DFT results

| Compound | Space group | System | Theory | Volume [Å³/atom] | expt. |
|---|---|---|---|---|---|
| In3GaAs4 | P-4m2 | - | LC-ωPBE | 25.5 | - |
| Mn(BF4)F | C2/c | - | r2SCAN+U | 14.0 | - |
| V4OF11 | P1 | - | r2SCAN+U | 12.4 | - |
| Heusler Co2FeSi | - | uniaxial [111] strain of +3% | LDA | 10.5 | - |
| Cu2TeBr6 | R-3 | - | HSE06+D3(BJ) | 26.9 | - |
| YSn | Cmcm | - | r²SCAN | 27.5 | - |
| Cu2IrS4 | Imma | - | r²SCAN | 16.9 | - |
| FePd3Ni4 | I4/mmm | - | HSE06 | 13.2 | - |
| Li3Ni2Fe2O8 | P-1 | - | r2SCAN+U | 9.3 | - |
| Ag7Au5 | C2/m | - | r²SCAN | 17.5 | - |
| AuCuSn2 | P-3m1 | - | r²SCAN | 20.8 | - |
| Nb4VO12 | P1 | - | r2SCAN+U | 12.6 | - |
| Ga3AlBSb5 | R3m | +1% biaxial strain in the (0001) plane | PET-OMat-S (machine-learned potential) | 28.1 | - |
| MgNbCu2 | Fm-3m | - | r²SCAN | 14.8 | - |
| Mg2CdZnTe4 | I-42m | - | PET-OMAD-S+D3(BJ) (machine-learned potential) | 30.9 | - |
| TiTaCu | P4/nmm | - | EAM (force field) | 16.2 | - |
| CaIn2Te4 | I-4 | - | PBEsol | 34.7 | - |
| SiF2 | Cmcm | - | HSE06 | 19.5 | - |
| MnTi2S4 | R3m | - | r²SCAN | 19.2 | - |
| SrNiO3 | P63mc | - | PET-MAD-S 1.6 (machine-learned potential) | 12.0 | - |
| HfTiAu2 | C2/m | - | r²SCAN | 18.1 | - |
| cubic BaFeO3 | - | uniaxial [111] strain of -2.4% | r²SCAN | 12.1 | unstrained BaFeO3 (R3m): volume = 13.08 Å³/atom (293 K, diffraction) |
| Hf2NiSi2 | C2/m | -1.2% (001) biaxial strain | HSE12s | 15.3 | - |
| Y5In4Al | P4/mmm | - | r²SCAN | 25.9 | - |
| YRuZn2 | I4/mmm | - | PBEsol | 16.3 | - |
| CaZnOSe | P63mc | - | TM | 18.6 | - |
| Sb3Te2Se | P-3m1 | - | rev-vdW-DF2 | 31.0 | - |
| CrFe2Pd8 | C2/m | - | r²SCAN | 14.5 | - |
| CrFe14Ir | Cmmm | - | r²SCAN | 12.0 | - |
| MgNiIn | P21/m | - | r²SCAN | 18.9 | - |
| AgZn2InTe4 | I-42m | - | HSE06 | 31.5 | - |
| Ga2S2Te | I41md | - | PET-OMAD-S (machine-learned potential) | 25.1 | - |